[r2SCAN+rVV10] Sc5S6 [#12]: formation energy = -2.25 eV per atom
[PET-OMat-S (machine-learned potential)] Ga3AlO6 [Cm], +1.6% biaxial strain in the (001) plane: E_strain = 5.878 meV/atom, avg. in-plane stress (+ = tension) = 5.329 GPa
[PBE] AlGa2NAs2 [#119]: calculated band gap Eg = 0.00 eV
[r2SCAN] InTcHf2 [#123]: mass per unit volume = 12.21 g/cm³, formation energy ΔEcp relative to the most competing phases = -12 meV/atom, crystal binding energy relative to isolated atoms = 5.80 eV per atom, density of states at the Fermi energy = 0.22 per eV per atom
[the learned potential PET-MAD, at its own relaxed structure and not DFT's] RhO2 [#205]: volume after relaxation with a machine learning potential = 9.47 Å^3/atom, ML-potential energy of formation for structures optimised with the same potential = -0.895 eV per atom, energy relative to competing phases from a machine-learning potential at its own optimized geometries = 51 meV/atom; vs measured: RhO2 (P42/mnm): formation enthalpy -245 kJ/mol (extrapolated from measurements at 850 to 1,050 K, at 298 K, from a solid-state electrochemical cell's emf)
[PBEsol] Ag2CuIn [I-4m2]: frequency of the lowest Γ-point optical mode (negative values denote imaginary frequencies) = 97.76 cm^-1, e-ph resistivity at 300 K (I ∥ ab) = 5.202 micro-ohm cm, phonon-limited resistivity along the c axis at 300 K = 5.970 micro-ohm cm, electron-phonon coupling constant λ = 0.336, mean free path le of conduction electrons at 300 K = 16.11 nm
[PBEsol] α-Ti [P63/mmc], at 6 GPa: average DOS within approximately ±0.2 eV of the Fermi level = 1.016 states/eV per atom, average vF = 2.657 10⁵ m/s, direction-averaged ωp = 4.101 eV, in-plane Drude plasma frequency = 4.051 eV, Drude plasma energy ħω_p along the c axis = 4.198 eV, direction-averaged ρλ = 10.99 10⁻¹⁶ Ω m²; vs measured: Ti (P63/mmc) at ambient pressure: plasma energy 2.52 eV (Drude fit by eye to infrared optical constants)
[r2SCAN+rVV10, for the best-conducting or the mean polarisation] Cu4CaP2 [#166]: energy ħω_pl of the lowest plasma resonance (highest-conductivity or mean polarisation) = 0.81 eV
[HSE06] PtCdF6 [#148]: calculated smallest direct band-gap energy Eg,dir = 4.45 eV
[r2SCAN+rVV10] MgRb2GeSe4 [#5]: formation energy = -1.12 eV per atom
[r2SCAN's bands with HSE06's correction to the gap (with spin-orbit coupling)] TiCu3AgSe4 [#215], temperature: 600, doping: 21: calculated CBM − VBM energy difference with spin-orbit interaction (negative for overlap) = 2.27 eV
[RPBE against the same structure] cubic Pt3Zr, compare: structure: relative energy ΔE_RPBE with respect to the trial's reported lower-energy structure = 12 meV/atom
[r2SCAN+U] K2NiF4-type MnRb2F4: magnetization M = 0.00 μB/atom
[r2SCAN] Zn2Mn6LiGe4 [#38]: volume = 15.2 Å^3/atom
[r2SCAN] Ca3GeO5 [P63mc]: formation energy = -2.70 eV per atom
[r2SCAN+rVV10] BiBa2Br [#166]: mass per unit volume = 5.53 g/cm³, crystal binding energy relative to isolated atoms = 3.82 eV per atom